We ran r²SCAN+rVV10 shifted to the HSE06 gap on NaH₆TeO₆F in #146 and found that its photon energy hν at the 1 per micron onset of direct absorption is 6.22 eV, its calculated onset energy in excess of the band gap Eg is 0.21 eV, its photon energy hν at the 10 per micron onset of direct absorption is 6.73 eV, its α_dir(589 nm) is 0.00 per μm and its limiting efficiency of a 0.5-micrometre-thick solar cell based on the direct absorption spectrum is 0.0 %.

We ran r²SCAN on Y₅Ge₃ in #140 and found that its Y–Ge nearest-neighbor distance is 2.90 Å.

When PuTiBr₆ in #12 is calculated with r²SCAN+U+rVV10, the number of electrons in occupied 6d states per Pu atom is 1.9, the number of electrons in occupied 5f states per Pu atom is 5.3, the occupied Pu 5f band centre relative to the VBM is -0.64 eV, the number of electrons in occupied 3d states per Ti atom is 2.4, the occupied Ti 3d band centre relative to the VBM is -2.67 eV and the number of electrons in occupied 4p states per Br atom is 5.3.

We ran r²SCAN on PuRuSi in #62 and found that its abs(m_spin) on Pu (SOC) is 4.31 μ_B and its abs(m_spin) on Ru (SOC) is 0.17 μ_B.

We ran r²SCAN on the Ga 2p XPS peak of ordered GaSb₀.₇₅As₀.₂₅ in #215 (reference: gallium, in space group 64) and found that its electron binding energy with the valence band edge Ev taken as zero is 1116.82 eV, its BE shift is 0.42 eV, its initial-state contribution to the binding energy shift is 0.01 eV and its core-level shift due to final-state effects is 0.41 eV.

We ran r²SCAN on UIr₂Si₂ in #139 and found that its absorption cross section per unit volume of a small sphere in water from 400 to 700 nm is 13 μm²/μm³ and its absorption cross section per unit volume of a small sphere in water from 700 to 1350 nm is 4.0 μm²/μm³.

We ran LDA on a Cd-for-Zn substitution (Cd_Zn) (12-fold site) in Mg₇YZn₅ in #5 (1 in 10) and found that its D(E) averaged from about 0.4 eV below to about 0.4 eV above EF is 0.337 states/eV per atom.

When BaLa₂S₄ in #122 is calculated with r²SCAN and r²SCAN+rVV10, the n (E ⊥ c) is 2.573 and the n (E ∥ c) is 2.546.

We ran r²SCAN on Ca₂MgRhO₆ in #12 and found that its elastic stiffness constant C46 is -8.9 GPa.

When Ba₂SrIn₂ in #164 is calculated with r²SCAN, the average QTAIM charge of Ba is 1.02 e, the average QTAIM charge of Sr is 1.19 e and the average QTAIM charge of In is -1.61 e.

When Au3Zn in P-6m2 is calculated with HSE12s, the frequency of the lowest Γ-point optical mode (negative values denote imaginary frequencies) is 37.20 1/cm.

When LiTh₃SbO₅ in #129 is calculated with r²SCAN, the net magnetization is 0.0 μ_B/atom.

We ran r²SCAN+rVV10 on SrSe3 in Aea2 and found that its Bader volume averaged over Sr sites is 19.7 Å^3 and its Bader volume averaged over Se sites is 31.2 Å^3.

When amorphous 55SiO₂–37CaO–8TiO₂ (mol%) is calculated with r²SCAN+rVV10 (remark: a learned potential made the glass), the high-frequency dielectric constant is 2.69 and the static relative permittivity is 8.46.

When the (1 0 0) surface of MgHf₃N₄ in #139 is calculated with r²SCAN+rVV10, the surface formation energy is 1.9 J/m².

We ran r²SCAN+rVV10 with HSE06 band edges on an orthorhombic NiSi (001)/rhombohedral SbI₃ (01-12) stack (remark: this method failed a lab check: a barrier's change between two metals on one substrate) and found that its Schottky barrier height for electrons is 0.953 eV and its Schottky barrier height for holes is 1.24 eV.

When Ba₂Fe₂OS₂F₂ in #139 is calculated with GGA-PBEsol, the ΔEf is -2.1 eV atom⁻¹.

We ran r²SCAN+rVV10 on NiSe4 in P21/c and found that its Ni local moment is 0.46 μ_B.

We ran HSE on a H–Ge defect pair (Hᵢ–Ge_Al) in w-aluminum nitride and found that its binding energy of the complex (positive = bound) for (Ge_Al–Hᵢ) (q = +2) formed from Ge_Al (q = +1) + Hᵢ (q = +1) is -0.51 eV, its binding energy of the complex (positive = bound) for (Ge_Al–Hᵢ) (q = 0) formed from Ge_Al (q = +1) + Hᵢ (q = -1) is 0.57 eV and its binding energy of the complex (positive = bound) for (Ge_Al–Hᵢ) (q = -2) formed from Ge_Al (q = -1) + Hᵢ (q = -1) is -0.11 eV.

We ran HSE06+SOC on p-type carriers in Li₃VO₄·8H₂O in #1 (remark: The holes are so heavy that they may hop rather than move in bands, which the calculation assumes) and found that its peak thermoelectric power factor per relaxation time at room temperature is 4.2 ×10¹⁰ W/(m K² s), its peak thermoelectric power factor per relaxation time at 600 K is 4.0 ×10¹⁰ W/(m K² s) and its peak thermoelectric power factor per relaxation time at 900 K is 3.2 ×10¹⁰ W/(m K² s).

When ordered In₀.₅Ga₀.₅Te in #164 is calculated with HSE06+D3, the calculated lowest direct bandgap is 1.024 eV.

When ordered Si₀.₅Ge₀.₅ in #156 (+1.5% biaxial strain in the (0001) plane) is calculated with r²SCAN (remark: without LO-TO splitting), the highest-frequency Γ mode without LO–TO splitting is 410 1/cm. Measurements on Si0.5Ge0.5 (diamond-type random alloy, Fd-3m) find a highest zone-centre phonon of 490 cm⁻¹ (film, 300 K, Raman scattering).

We ran GGA-PBEsol on MnPd₂Al₄ in #166 and found that its density is 6.026 g/cm3, its average nearest-neighbor distance is 2.537 Å, its a-axis lattice constant is 4.203 Å, its cell parameter along the c axis is 20.31 Å and its mean Pd-site bond distance (CN = 11) is 2.664 Å.

We ran HSE on the (1 0 0) surface of ordered BeSn₀.₅Si₀.₅P₂ in #82 (10.5 Å film) and found that its calculated lowest direct bandgap is 0.625 eV.

When the (103) surface of SrCu2Si2 in I4/mmm is calculated with r²SCAN, the surface formation energy is 1.0 J/m².

When LiSrRhH6 in F-43m is calculated with r²SCAN, the cell volume per atom is 11 Å³/atom.

We ran HSE on Sc₈OS₃ in #166 and found that its calculated bandgap is 0.0 eV.

We ran r²SCAN on TiNb₃Sn₂B₂ in #156 and found that its Bader volume averaged over Ti sites is 10.4 Å^3, its Bader volume averaged over Nb sites is 14.6 Å^3, its Bader volume averaged over Sn sites is 24.9 Å^3 and its Bader volume averaged over B sites is 13.1 Å^3.

When ZrPt₃Si₂ in #12 is calculated with r²SCAN, the (ρλ)_max (worst transport axis) is 71.8 ×10⁻¹⁶ Ω m².

When Ag₂HfSn in #123 is calculated with r²SCAN, the ε2^inter(3 eV) is 14 and the ε2^inter(5 eV) is 7.7.

When Y₂ScCu₆ in #191 is calculated with r²SCAN, the number of electrons in occupied 4d states per Y atom is 2.3, the occupied Y 4d band centre relative to EF is -2.42 eV, the number of electrons in occupied 3d states per Sc atom is 1.8, the occupied Sc 3d band centre relative to EF is -1.97 eV, the number of electrons in occupied 3d states per Cu atom is 9.7 and the occupied Cu 3d band centre relative to EF is -3.25 eV.

We ran r²SCAN+SOC on Mg₁₀LaPd₂ in #2 and found that its D(E) averaged from about 0.4 eV below to about 0.4 eV above EF is 0.490 states/eV per atom.